With r²SCAN, we obtain for LaNi4P3 [P4/mmm, #123] a lanthanum 5d density of states at the Fermi energy per eV per lanthanum atom of 0.76, a lanthanum 4f density of states at the Fermi energy per eV per lanthanum atom of 0.11, a nickel 3d density of states at the Fermi energy per eV per nickel atom of 0.85 and a phosphorus 3p density of states at the Fermi energy per eV per phosphorus atom of 0.52. Calculations on B2 HfRh with r²SCAN yield a ΔH_f of -0.88 eV atom⁻¹. As measured, it has a formation enthalpy of -191.6 kJ/mol (experimental value quoted from Topor and Kleppa). Calculations on an I4_1/amd TiO2(112)/Pm-3m TlCl(100) junction with r²SCAN+rVV10 yield a work of interfacial separation of 0.237 J/m², a closest atomic contact across the interface of 3.05 Å and a potential step due to the interface dipole of 0.483 eV. With r²SCAN, we obtain for Sc6InGaN8 [R3m, #160] a ρ of 5.210 g/cm³, an average nearest-neighbor distance ⟨d_NN⟩ of 2.234 Å, a unit cell dimension a of 3.184 Å, a length of lattice vector c of 61.68 Å and a mean distance d_avg of the 6 nearest atoms from the Ga site of 2.182 Å. With r²SCAN, we obtain for Am3CmZr4O14 [R-3m, #166] a closest Zr–O contact distance of 2.09 Å, a closest Am–O contact distance of 2.31 Å and a nearest-neighbour distance d(Cm–O) of 2.32 Å. With r²SCAN, we obtain for diffusion of Ga-site Mg via Ga vacancies in zinc-blende GaAs (net charge -4) (remark: The guest and the vacancy have formal charges of one sign, so they may repel, and be kept together only by the definition; In r2SCAN a form with the empty site further from the guest, or the host further rearranged, lies up to 0.2 eV below the lowest compact form; The r2SCAN search in 216 sites also met a path whose top is at only about 1.8 eV; this method missed its lab check) a migration barrier in all three dimensions of 2.11 eV. Calculations on BaAg2TiS4 [I222, #23] with r²SCAN yield a dE_g/dP of -65.8 meV/GPa, a theoretical dE_g/d ln V of 2.61 eV, a theoretical logarithmic volume derivative of the minimum direct bandgap of 2.61 eV and a hydrostatic bulk modulus of 39.6 GPa. Calculations on ZnF2 [Pbcn] with r²SCAN yield a maximum phonon frequency of 512 1/cm, a ⟨ω_ph⟩ of 258 1/cm, a Debye temperature from the mean lattice vibrational frequency of 495 K, a widest gap in the phonon density of states of 0 1/cm, a zero-point energy (ZPE) of 48.0 meV per atom and a constant-volume specific heat (Cv, 298 K) of 0.626 kJ/(kg K). As measured, ZnF2 (rutile, P42/mnm) has a Debye temperature of 416.9 K (298 K, from elastic constants, Hill average of single-crystal constants). With r²SCAN, we obtain for YSc2As3 [Immm, #71] an yttrium 4d density of states at the Fermi energy per eV per yttrium atom of 0.11, a scandium 3d density of states at the Fermi energy per eV per scandium atom of 0.12, an arsenic 4s density of states at the Fermi energy per eV per arsenic atom of 0.00 and an arsenic 4p density of states at the Fermi energy per eV per arsenic atom of 0.075. With DFT-LDA, we obtain for a (0001)-oriented slab of Au2In3 (about 13 Å thick) a work function Φ of 3.94 eV. Calculations on HfTi7N8 [Fm-3m] with r²SCAN yield an averaged Hf self-IFC of 328 N/m, an averaged Ti self-IFC of 182 N/m and an averaged N self-IFC of 234 N/m. Calculations on TiMo2Al9 [Fmmm, #69] with r²SCAN yield a wavenumber of the lowest-lying optical phonon at the Brillouin zone centre (negative if imaginary) of 98.70 1/cm. Calculations on In2Al2NSb3 [Pmm2, #25] with GGA-PBEsol yield an average volume per atom of 25.5 Å^3/atom. Calculations on TiNbO4 [P2_1/c, #14] with HSE yield a high-frequency dielectric constant of 5.93, a refractive index n of 2.44, a birefringence of 0.322, a normal-incidence reflectivity from ε_∞ of 0.175 and an electronic polarizability α_e of 10.2 Å³ per formula unit. With r²SCAN, we obtain for MgGe2 [R-3m, #166] an electron occupation of the 4s subshell per germanium atom of 1.5, a Ge 4s-band center vs. E_F (occupied states) of -8.92 eV, an electron occupation of the 4p subshell per germanium atom of 3.1 and a Ge 4p-band center vs. E_F (occupied states) of -3.73 eV. With MACE-MPA-0+D3(BJ) (machine-learned potential), we obtain for CaCe2O4 [Fd-3m, #227] a shear modulus (VRH average) of 27.71 GPa, a Young's modulus E in the Hill approximation of 75.91 GPa, a C11 of 129.4 GPa, a C12 of 80.90 GPa, a C44 of 30.28 GPa and a ν_H of 0.370. Calculations on Hf2SnV2Te10 [P-3m1, #164] with rVV10 yield a B_0 of 31 GPa. With r²SCAN+rVV10, we obtain for Ca3Sb2 [P-3m1] an E_above_hull of 31 meV per atom, a cohesive energy of the solid of 3.63 eV atom⁻¹, a ρ of 3.62 g/cm³ and a ΔE_f with SOC of -1.187 eV atom⁻¹. When Ca3Sb2 (P-3m1) is measured, the formation enthalpy is -728 kJ/mol (La2O3 type (D5_2), 298 K). With GGA-PBEsol, we obtain for Mn3Co3Ni [I4mm, #107] (remark: not the ground state) a ρ of 9.371 g/cm³, an average nearest-neighbor distance ⟨d_NN⟩ of 2.379 Å, a unit cell dimension a of 2.414 Å, a length of lattice vector c of 24.35 Å and an average distance from the Mn site to its first coordination shell of 2.535 Å. Calculations on Gd6CoCl10 [P-1, #2] with r²SCAN+rVV10 yield an average volume per atom of 27.5 Å^3/atom. Calculations on Nb2GaC MAX phase [P6_3/mmc, #194] (-1.5% biaxial strain in the (0001) plane) with HSE yield a wavenumber of the lowest-lying optical phonon at the Brillouin zone centre (negative if imaginary) of 83.67 1/cm. Calculations on Ti8AlGe2 [C2/m, #12] with r²SCAN yield a density of states at the Fermi energy of 0.59 per eV per atom. Calculations on orthorhombic GdF3 (at 300 K) with r²SCAN yield a κ_L along a of 4.4 W/mK, a κ_lat (b axis) of 4.5 W/mK and a κ_L,c of 3.3 W/mK. Calculations on GaGeO3 [P-31m, #162] with r²SCAN yield a κ_L along the highest-κ direction at 300 K (r2SCAN, BTE) of 29.98 W/mK and a r2SCAN gain in phonon thermal conductivity at 300 K with all elements monoisotopic of 2.0 %.